Simulation summary

DFT (r2SCAN) gives Ag₆SrO₈ (space group Fm3̄m) a volume of 16.7 Å³ per atom.
GFN1-xTB (tight binding) gives platinum (space group Fm3̄m) a volume of 17.3 Å³ per atom. As measured, Pt (Fm-3m) has a volume of 15.09 Å³/atom (diffraction).
DFT (r2SCAN) predicts that Al₃Li₂O₄N (space group R3̄m) has a volume of 8.1 Å³ per atom.
DFT (r2SCAN) predicts that CaAl2O4 (space group Cmcm) has a volume of 9.5 Å³ per atom. In experiments on CaAl2O4 (P21/c), the volume is 12.76 Å³/atom (diffraction).